DFT results

Task: estimate the r²SCAN result for Li2NiGe3 in P63/mmc, no. 194.
Answer: energy width of the hyperbolic regime 0.00 eV, C* 3, L* colour parameter 84, CIELAB a* 0.00, CIELAB yellow-blue coordinate b* 3 and plasma energy (minimum over polarisation directions) 3.84 eV

Task: estimate the r²SCAN result for Na2ThP2 in P63/mmc, no. 194.
Answer: magnetic moment per atom 0.0 μ_B/atom

Task: estimate the PBEsol+D3 result for wurtzite ZnSe in P63mc, no. 186 ((0001) in-plane biaxial strain of +3%).
Answer: calculated direct band gap 1.277 eV
In experiments on unstrained ZnSe (wurtzite, P63mc), the band gap is 2.83 eV.

Task: estimate the r²SCAN result for NaVO(PO4) in Cmme.
Answer: magnetic moment per atom 0.0 μ_B/atom

Task: estimate the PBEsol result for SrCu2GeSb in P4/nmm, no. 129.
Answer: magnetic moment per atom 0.0 μ_B/atom

Task: estimate the HSE06 result for orthorhombic MgSiN2.
Answer: calculated direct band gap 5.98 eV
In the lab, MgSiN2 (Pna21) shows a smallest direct gap of 6.35 eV (film, optical transmittance).

Q: What does SevenNet-0+D3(BJ) (machine-learned potential) give for ordered SrZr0.25Ti0.75O3 in Im-3m, no. 229?
A: The Debye temperature from elastic constants is 625.1 K.

Task: estimate the r²SCAN result for Ca2PtRhO6 in P21/m.
Answer: mean atomic volume 11 Å³/atom

Q: What does PBE give for Chevrel-phase SrMo6S8?
A: The crystallographic density Dx is 5.28 g/cc, the decomposition energy ΔEd (compound minus competing phases) is -5 meV per atom, the cohesive energy is 5.18 eV atom⁻¹ and the density of states at the Fermi energy is 0.76 per eV per atom.

Q: What does LDA give for orthorhombic BaBr2 in Pnma, no. 62?
A: The mean atomic volume is 32 Å³/atom.
In the lab, it shows a volume of 33.90 Å³/atom (diffraction).

Task: estimate the r²SCAN+rVV10 result for Suzuki-type Na6FeCl8.
Answer: maximum local magnetic moment 3.56 Bohr magnetons, magnetic polarization J 0.00 T and energy by which FM order is favored over the best competing order -1 meV per magnetic atom

Q: What does r²SCAN+rVV10 give for Ca3PbN in Pnma, no. 62?
A: The mean atomic volume is 24 Å³/atom.

Task: estimate the r²SCAN result for BaMnNiP2 in P4/nmm, no. 129.
Answer: enthalpy of formation -1.0 eV atom⁻¹

Q: What does HSE06+D3 give for PbSnS3 in Pnma, no. 62?
A: The enthalpy of formation is -0.6 eV atom⁻¹.

Q: What does r²SCAN give for Ni3FeS4 in P-3m1, no. 164?
A: The crystallographic density Dx is 5.24 g/cc, the decomposition energy ΔEd (compound minus competing phases) is 26 meV per atom, the cohesive energy is 4.28 eV atom⁻¹ and the density of states at the Fermi energy is 0.20 per eV per atom.

Task: estimate the LDA result for L12 Ni3Ge in Pm-3m, no. 221.
Answer: mean atomic volume 11 Å³/atom

Q: What does r²SCAN give for a Sb-for-Ge substitution (SbGe) in ordered PbGe0.5Sn0.5 in R3m, no. 160 (Sb doping level: 25%)?
A: The a-axis lattice constant is 4.703 angstrom, the unit-cell parameter c is 22.89 angstrom, the avg. dopant–NN distance (4 neighbors) is 2.987 angstrom and the per-atom volume change ΔV/V0 is 3.479 %.

Task: estimate the r²SCAN+U result for Ba2FeWO6 in I4/mmm.
Answer: mean atomic volume 14 Å³/atom
As measured, Ba2FeWO6 (Fm-3m) has a volume of 13.46 Å³/atom (diffraction).

Task: estimate the PBE result for a Ni-for-Cu substitution (NiCu) in Cu2TlTe2 in I4/mmm, no. 139 (site fraction 1/10).
Answer: density of electronic states g(E) within roughly 0.4 eV on either side of the Fermi level 0.419 states/eV per atom

Task: estimate the r²SCAN+U result for Li5Co2F12 in P312, no. 149 (remark: the magnetic order is undecided).
Answer: maximum local magnetic moment 3.16 Bohr magnetons, magnetic polarization J 0.00 T and energy by which FM order is favored over the best competing order -1 meV per magnetic atom

Task: estimate the r²SCAN+U result for CoO in P1.
Answer: magnetic moment per atom 0.0 μ_B/atom

Task: estimate the r²SCAN result for FeSeS in Pmn21.
Answer: incompressibility 138 GPa

Task: estimate the r²SCAN result for RuCuTi2 in P4/mmm.
Answer: direction-averaged ρλ 9.239 10⁻¹⁶ Ω m², in-plane ρλ product 9.938 10⁻¹⁶ Ω m², (ρλ)_c 8.099 10⁻¹⁶ Ω m², νH 0.326, longitudinal wave velocity of the polycrystalline aggregate 6.032 km s⁻¹ and polycrystalline shear wave velocity 3.064 km s⁻¹

Task: estimate the PBE+D3(BJ) result for CdO in Fm-3m, no. 225 ((111) in-plane biaxial strain of -1.5%) (remark: without LO-TO splitting).
Answer: maximum zone-center phonon frequency (no LO-TO splitting) 268 cm⁻¹
In experiments on unstrained CdO (rocksalt, Fm-3m), the highest zone-centre phonon is 262 cm⁻¹ (infrared measurements).

Q: What does r²SCAN give for Sr8NiSn in C2, no. 5?
A: The mean atomic volume is 47 Å³/atom.

Q: What does r²SCAN give for Cd2ZnTeO6 in P21/c, no. 14?
A: The magnetic moment per atom is 0.0 μ_B/atom.

Q: What does PBE give for Cs2KMnF6 in I4/mmm, no. 139?
A: The magnetic moment per atom is 0.4 μ_B/atom.

Q: What does PBEsol, harmonic give for LuAuAl in P-62m (element: Au)?
A: The softest optical mode frequency at q = 0 in GGA-PBEsol (negative if unstable) is 79 cm⁻¹, the highest zone-centre vibrational frequency in PBEsol neglecting LO–TO splitting is 282 cm⁻¹, the PBEsol-calculated frequency of the lowest-lying cell-doubling phonon (negative for an unstable mode) is 49 cm⁻¹, the most negative phonon frequency (PBEsol, 0 if no imaginary modes) is 0 cm⁻¹, the maximum phonon frequency (PBEsol) is 297 cm⁻¹ and the PBEsol mean phonon frequency ⟨ω⟩ is 143 cm⁻¹.

Q: What does r²SCAN give for Na2CuP in Cmcm, no. 63?
A: The crystallographic density Dx is 3.01 g/cc, the decomposition energy ΔEd (compound minus competing phases) is -37 meV per atom and the cohesive energy is 2.83 eV atom⁻¹.

Q: What does r²SCAN+U+rVV10 give for TiCl3 in C2, no. 5?
A: The magnetic moment per atom is 0.0 μ_B/atom.

Q: What does r²SCAN give for rock-salt ZrC in Fm-3m (+3% biaxial strain in the (001) plane)?
A: The lowest optical-branch frequency at the BZ center (negative for an imaginary mode) is 313.5 cm⁻¹, the ρph(300 K) in the ab plane is 25.15 micro-ohm cm, the phonon-limited resistivity along the c axis at room temperature is 21.66 micro-ohm cm, the total EPC strength λ is 0.238 and the electron MFP at room temperature is 16.02 nm.
In experiments on unstrained ZrC (Fm-3m), the resistivity is 70 μΩ cm (298 K). In experiments on unstrained ZrC (NaCl type (B1), Fm-3m), the resistivity is 61 μΩ cm (300 K, 98% dense).

Task: estimate the PBEsol result for V in Im-3m (-1% biaxial strain in the (001) plane).
Answer: mean atomic volume 13 Å³/atom
In the lab, unstrained V (Im-3m) shows a volume of 13.94 Å³/atom (diffraction).